Calculated properties

Compound	Symmetry	System	Method	Remark	Result	expt.
ZrSnS2Se2	Pm	-	r2SCAN+rVV10	without LO-TO splitting	highest zone-center phonon 324 cm-1	-
Pd3SbTe	Pmc2_1	-	r2SCAN	-	interband ε2 (3 eV) 6.9; interband ε2 (5 eV) 5.8	-
Fe3RuS8	P2/m	-	r2SCAN+rVV10	-	shear modulus 131 GPa; Young's modulus 311 GPa	-
Hg4SeSTe2	I-4	-	HSE06	-	calculated band gap 0.00 eV	-
tantalum pentoxide (Ta2O5)	C2/m	-	HSE06	-	calculated least direct gap 4.64 eV	Ta2O5 (Amm2): band gap = 4.0 eV (powder, diffuse reflectance)
Mn3Pd4Al	I4/mmm	-	r2SCAN with spin–orbit coupling	-	magnetic anisotropy constant -0.54 MJ/m³; magnetic anisotropy energy -0.13 meV per magnetic atom; spin magnetisation 0.45 T	-
SrMnRuAs2	I-4m2	-	r2SCAN with spin–orbit coupling	-	magnetic anisotropy constant 0.29 MJ/m³	-
PtSnS4	P2/m	at 600 K	r2SCAN+rVV10	-	median speed (heat carriers along the worst direction) 1.2 km/s; median lifetime (heat carriers along the worst direction) 39 ps	-
CrNi9Sb2	P4/mmm	-	r2SCAN	-	formation energy -0.05 eV/atom	-
Sc3AlN4	C2/m	+1.5% biaxial strain in the (001) plane	AM05	-	calculated smallest direct gap 1.155 eV	-
MnScF6	C2/c	-	r2SCAN+U	-	formation energy -3.50 eV/atom	-
ScS2	C2/m	-	r2SCAN	-	calculated band gap 0.89 eV	-
amorphous Ti28W28Co27N17	-	-	r2SCAN	a learned potential made the glass	density 10.698 g/cm³; formation energy -0.291 eV/atom	-
SrAlInSnO6	R3	-	r2SCAN	-	lattice constant a 5.312 Å; lattice constant c 17.71 Å; density 5.111 g/cm³; mean distance to the nearest neighbour 2.035 Å; shortest distance from In to its first shell of neighbours 2.101 Å; longest distance from In to its first shell of neighbours 2.270 Å	-
rutile tin dioxide	-	Nb_Sn-Sb_Sn	HSE06	-	binding energy (positive if they attract) (Fermi level at the valence band's top) -0.30 eV; binding energy (positive if they attract) (Fermi level at mid-gap) -0.30 eV; binding energy (positive if they attract) (Fermi level at the conduction band's bottom) -0.23 eV; binding energy (positive if they attract) (between neutral defects) -0.23 eV	-
60.1SnO2-27.3Ga2O3-12.6In2O3 glass (mol%)	-	-	r2SCAN+rVV10	a learned potential made the glass	density 6.254 g/cm³; Young's modulus 128.182 GPa; mean coordination of the cations 5.442; mean bond length 2.031 Å; formation energy -1.849 eV/atom	-
CeAuSiH	P-3m1	-	r2SCAN	-	formation energy -0.73 eV/atom	-
Hf3NiGe3	C2/m	-	phonons alone in r2SCAN, at 300 K	-	mean free path of electrons at 300 K in r2SCAN 4.4 nm	-
Ca2La2Mg3	Cmmm	-	r2SCAN	-	magnetic moment 0.00 μB/atom	-
C2221 Y3TaO7(110) on R-3m SnSb2Te4(0001)	-	-	r2SCAN+rVV10 with HSE06 band edges	-	valence offset (film less substrate) -2.84 eV; conduction offset (film less substrate) 2.00 eV	-
matlockite-type PmOCl	-	-	r2SCAN	-	field gradient Vzz (O) 0.15 ×10²¹ V/m²; field gradient's asymmetry (O) 0.00; quadrupole coupling size (O) 0.093 MHz; highest NQR line (O) 0.028 MHz; field gradient Vzz (Cl) -0.37 ×10²¹ V/m²; field gradient's asymmetry (Cl) 0.00	-
La4RuCu3	P4/mmm	-	r2SCAN	-	interband ε2 (3 eV) 13; interband ε2 (5 eV) 8.0	-
Ca2Pd3PtGe4	P-4m2	-	r2SCAN	metallic, and in good metals electrons carry most of the heat	bulk over shear modulus 4.18; longitudinal sound speed 4.15 km/s; transverse sound speed 1.77 km/s; mean sound speed 2.00 km/s; Debye temperature 224 K; minimum lattice thermal conductivity 0.60 W/(m K)	-
NaLiSe	Pnma	-	r2SCAN	-	energy above hull 0.0 meV/atom; cohesive energy 3.09 eV/atom; density 3.09 g/cm³	-